Calculations on AgCuAl [Imm2, orthorhombic] with DFT-r2SCAN yield an electronic density of states near the Fermi level (within about 0.2 eV) of 0.215 states/eV per atom and a mean Fermi speed of 11.58 10⁵ m/s. With r2SCAN+rVV10, we obtain for Sr2PBr [R-3m, rhombohedral] a net magnetic moment μ of 0.00 μB/atom. Calculations on a neutral palladium vacancy in PtPdSi [I-4m2, tetragonal] (cell size N_atoms = 24) with DFT-r2SCAN yield an electronic density of states near the Fermi level (within about 0.4 eV) of 0.383 states/eV per atom. With DFT-r2SCAN, we obtain for Li2PbSnS4 [I-42m, tetragonal] an ε∞ of 6.76, a frequency of the softest optical mode at the Brillouin-zone center of -16 cm^-1 and a highest phonon frequency at Γ with the non-analytical term correction of 417 cm^-1. Calculations on YFe4Pt2 [P42/mnm] (double counting: fixed, kelvin: 600) with PBEsol+DMFT at 600 K with a fixed double counting yield a magnetic-ion character at the poorer band edge in DMFT, set to 0 if gapless or if a wide band determines the gap of 0.0 % and a mean persistent Fe moment (DMFT) of 2.4 μ_B. With GLLB-SC, we obtain for MgHg3S3Se [Pm, monoclinic] a directionally averaged hole effective mass (harmonic mean) of 0.219 mₑ. Calculations on TiOS [P213] with DFT-PBEsol yield an electron band mass of 1.07 mₑ. Calculations on CsCl-type LaIn with DFT (LDA) yield an electronic density of states near the Fermi level (within about 0.2 eV) of 0.635 states/eV per atom and a mean Fermi speed of 3.149 10⁵ m/s. Calculations on sodium monophosphide [P212121, orthorhombic] with DFT-r2SCAN yield a D_calc of 2.11 g/cm3, a formation energy with respect to competing phases of -21 meV atom⁻¹ and an E_coh of 2.74 eV per atom. With DFT-HSE06, we obtain for Cs6PtTe2 [P-62m, hexagonal] a theoretical smallest direct gap of 2.38 eV. With DFT-r2SCAN, we obtain for KSrSb [P-62m] a theoretical energy band gap of 1.09 eV. With DFT-PBEsol, we obtain for TiSi2C3 [I-4m2, tetragonal] (remark: doubtful) an average ε∞ of 10.99 and a zero-frequency electronic refractive index (directional average) of 3.316. Calculations on ScInAlN3 [P3m1, trigonal] ([0001] axis strained uniaxially by +1%) with PBEsol on HSE06 bands+SOC yield a mean mobility of electrons over crystal directions at 300 K of 180.9 cm²/(V s), an electron mobility along the stress direction at 300 K of 172.9 cm²/(V s), a mean transverse electron mobility (⊥ to the loading axis, 300 K) of 184.9 cm²/(V s), a p-type carrier mobility at 300 K (orientational average) of 61.37 cm²/(V s), a longitudinal hole mobility μh (along the stress, T = 300 K) of 88.25 cm²/(V s) and an average μh normal to the stress axis at 300 K of 47.92 cm²/(V s). With r2SCAN+U, we obtain for La7Mo7O30 [R-3, rhombohedral] a volume per atom of 13.2 A^3/atom. With DFT-r2SCAN, we obtain for Ti2Co2Pt [Cmcm, orthorhombic] a volume per atom of 13.6 A^3/atom. Experiment gives NaInS2 (R-3m) a volume of 20.76 Å³/atom (diffraction). With DFT (LDA), we obtain for NaInS2 [R-3m, rhombohedral] a volume per atom of 19.9 A^3/atom. Calculations on Cs3Mo5S10Br3 [Pmn21, orthorhombic] with r2SCAN+rVV10 yield a theoretical energy band gap of 1.50 eV. With DFT-PBE, we obtain for AgCuSn2 [P-3m1, trigonal] an electronic density of states near the Fermi level (within about 0.2 eV) of 0.359 states/eV per atom and a mean Fermi speed of 10.25 10⁵ m/s. With r2SCAN+U, we obtain for Bi2MgMnO6 [R3, rhombohedral] a net magnetic moment μ of 0.00 μB/atom. Experimentally, Ti2O3 (β, R-3c) has a formation enthalpy of -1520.9 kJ/mol (298 K). With r2SCAN+U+rVV10, we obtain for Ti2O3 [I213] a formation energy per atom of -3.16 eV per atom. With DFT-HSE06, we obtain for TlIn2F7 [Cmmm, orthorhombic] a theoretical smallest direct gap of 5.49 eV, a D_calc of 6.05 g/cm3 and a formation energy with respect to competing phases of 9 meV atom⁻¹. With r2SCAN+U, we obtain for SrCo(BO3)2 [R-3, rhombohedral] a formation energy per atom of -2.31 eV per atom. With DFT-PBEsol, we obtain for Li8PtO6 [R-3, rhombohedral] a volume per atom of 8.4 A^3/atom. With rigid-ion Morse (force field), we obtain for Ba2TiSnO6 [P4/mmm, tetragonal] (ε_biax = +1.5% in the (001) plane) a volume per atom of 13.6 A^3/atom.